At the r²SCAN shifted to the HSE06 gap level, NaCuSO4F in C2/c, #15 shows an optical absorption edge at 1 μm⁻¹ (direct transitions only) of 4.39 eV, a computed absorption onset energy minus bandgap of 0.03 eV, an optical absorption edge at 10 μm⁻¹ (direct transitions only) of 4.86 eV, an absorption coefficient at 589 nm from direct transitions of 0.00 per μm and an ideal solar cell efficiency for a 0.5 μm thick absorber with direct absorption only of 0.0 %. Experimentally, Cs2NaYCl6 (Fm-3m) has a volume of 30.97 Å³/atom (diffraction). According to r²SCAN+rVV10, Cs2NaYCl6 (cesium sodium yttrium chloride) in Fm-3m, #225 has a volume of 30.1 Å3/atom. At the r²SCAN+rVV10 level, amorphous In43Sn32Al25 oxide (remark: a learned potential made the glass) shows an average BEC of Al of 2.87 e, an average BEC of In of 3.32 e, an average BEC of O of -2.06 e and an average BEC of Sn of 3.97 e. At the r²SCAN with HSE06 band edges level, the Cr_C defect in 4H-silicon carbide (2a (0, 0, 0.19), allowed μi giving the lowest defect ΔHf) (remark: further charges may be stable) shows a ΔEf(q = +3) with the Fermi energy at the VBM of 3.64 eV, a ΔEf(q = +2) with the Fermi energy at the VBM of 3.93 eV, a ΔEf(q = +1) with the Fermi energy at the VBM of 4.66 eV, a ΔEf(q = 0) with the Fermi energy at the VBM of 6.80 eV, a ΔEf(q = -1) with the Fermi energy at the VBM of 9.70 eV and a ΔEf(q = -2) with the Fermi energy at the VBM of 13.15 eV. At the DFT (r2SCAN) level, Pd3PtAu12 in P4/mmm shows a volume-normalized absorption cross section of a small nanosphere in water (400–700 nm) of 19 μm²/μm³ and a volume-normalized absorption cross section of a small nanosphere in water (700–1350 nm) of 5.6 μm²/μm³. At the vdW-DF2 level, Ta5Nb3Co8 in Cm (remark: doubtful: it includes the strain energy of another functional's geometry) shows an E_mix (ref. TaCo and NbCo, both Cmcm) of -0.041 meV/atom. According to r²SCAN+rVV10, C6H8MnO4S2 in P2_12_12, #18 has an exfoliation energy per unit area of 19.2 meV/Å^2, an exfoliation energy of 23 meV/atom, a monolayer ionization energy of 3.35 eV and a depth of the monolayer conduction band minimum below the vacuum level of 0.32 eV. At the r²SCAN+U level, Mn4LiO8 in P2_12_12_1, #19 shows a bandgap pressure coefficient αP of -2.8 meV/GPa, a computed slope of Eg versus the natural logarithm of volume of 0.33 eV, a computed change in the smallest direct energy gap per unit volumetric strain of 0.94 eV, a d ln M/d ln V of 0.36 and a B of 120 GPa. According to DFT (r2SCAN), Sc2O3 in Pna21 has a b-axis hole effective mass of 4.3 m_e, a mh* along c of 5.0 m_e and an a-axis hole mass mh,a of 5.4 m_e. At the r²SCAN + spin-orbit coupling level, CB electrons in Hg4Te2SeS in I-42m, #121 (remark: The undoped crystal's own electrons and holes change the coefficient by 10 μV/K or more up to 10¹⁸ per cm³ at 300 K, up to 10¹⁹ at 600 K and up to 10¹⁹ at 900 K, and the second set's often at heavier doping and lower temperature too. Those values hang on the gap, and on giving electrons and holes the same relaxation time. r2SCAN usually makes a gap too narrow. HSE06 gives these bands no gap) shows a (S²σ/τ)_max at T = 300 K subject to abs(S) ≥ 100 μV/K of 1.4 ×10¹⁰ W/(m K² s). At the DFT (r2SCAN) level, Zn3(BO3)2 (zinc orthoborate) in C2/c, #15 shows a formation energy relative to the convex hull of 28 meV/atom, an atomization energy per atom of 5.15 eV per atom and a density of 4.25 g/cm³. At the DFT (r2SCAN) level, Ag4Au3 in Immm, #71 (+0.75% [100] uniaxial strain) shows an a-axis length of 2.926 angstrom, a cell length b of 4.104 angstrom, a c-axis length of 20.32 angstrom, a density of 13.92 g/cm³, a nearest-neighbor distance averaged over all atoms of 2.897 angstrom and a distance from silver to the closest atom in its first coordination shell of 2.890 angstrom. According to r²SCAN+rVV10, non-crystalline B0.6N0.4:H (35 at.% H, 2.630 g/cc) (remark: a learned potential made the glass; the glass is under strong stress) has a 300 K min. thermal conductivity (Cahill-Pohl) of 2.1 W m-1 K-1, a Cahill-Pohl minimum thermal conductivity at high temperature of 5.4 W m-1 K-1, a longitudinal sound velocity of 13.5 km/s and a shear wave speed of 7.75 km/s. According to r²SCAN + spin-orbit coupling, Ti2FePdPt2Al2 in P-4m2 has a MCA constant of -0.36 MJ/m³ and a magnetocrystalline anisotropy energy of -0.26 meV per magnetic atom. Experiment gives CuInS2 (I-42d) a highest zone-centre phonon of 328 cm⁻¹ (infrared spectroscopy). According to DFT (LDA), chalcopyrite copper indium sulfide (remark: without LO-TO splitting) has a maximum zone-center phonon frequency (no LO-TO splitting) of 332 1/cm. According to DFT (r2SCAN), a (0001)-oriented surface of GeB39As37Te in P3, #143 (remark: may be polar) has a surface energy per unit area of 2.05 J m⁻². At the DFT (r2SCAN) level, Sn6MgCa in P4/mmm, #123 shows an a-axis length of 4.718 angstrom and a c-axis length of 9.367 angstrom. At the PET-MAD-S 1.6 (machine-learned potential) level, zinc-blende SiGe in F-43m shows a volume of 21.4 Å3/atom. At the DFT (PBEsol) level, NdLaBa2N2 in P4mm, #99 shows an electronic DOS in a window of about ±0.4 eV centered on the Fermi energy of 1.541 states/eV per atom, a spin polarization near EF of 55.21 % and a highest spin magnetic moment among all atomic sites of 2.733 μ_B. According to r²SCAN + spin-orbit coupling, C14H14CdN6O3S2 in C2/c, #15 has a r²SCAN energy gap with spin-orbit interaction of 3.15 eV. According to DFT (r2SCAN), Hf2Ta5Co6 in R-3m has a ΔHf of -0.16 eV per atom. According to r²SCAN+U, KUB2O6 in R-3, #148 has an average Bader volume per K atom of 19.9 Å^3, an average Bader volume per U atom of 15.5 Å^3, an average Bader volume per B atom of 1.7 Å^3 and an average Bader volume per O atom of 16.9 Å^3. At the hybrid DFT (HSE06) level, Sr14K2Ge3Te9 in R3, #146 shows a computed direct band gap of 1.65 eV and a computed band gap including spin-orbit coupling of 1.55 eV. At the DFT (r2SCAN) level, Sr2In3Al in P3m1 shows a hyperbolic bandwidth of 0.00 eV and a mean imaginary part of the interband dielectric function from 800 to 2500 nm of 15.